DFT results

When ordered Mg$_{0.5}$Cd$_{0.5}$Se$_{0.5}$S$_{0.5}$ (P3m1) is calculated with a hybrid's calculation of manganese's light (HSE06 ΔSCF on r2SCAN+U's structure, scaled to measurement), the Mn²⁺ emission energy is 2.231 eV. When CaSnN2 (R-3m) is calculated with a hybrid's calculation of manganese's light (HSE06 ΔSCF on r2SCAN+U's structure, scaled to measurement), the Mn²⁺ emission energy is 1.75 eV.